PaSn4 (I4/m) was studied in isotropic Eliashberg theory in PBEsol, where its superconducting critical temperature T_c from the isotropic Eliashberg equations equals 0.0 K.
Measurements on ScS (Fm-3m) find a superconducting temperature of 4.8 K (by specific heat, on a polycrystal). rock-salt ScS (Fm-3m) (spin-orbit: if heavy) was studied in isotropic Eliashberg theory in r²SCAN, where its superconducting critical temperature T_c from the isotropic Eliashberg equations equals 8.5 K.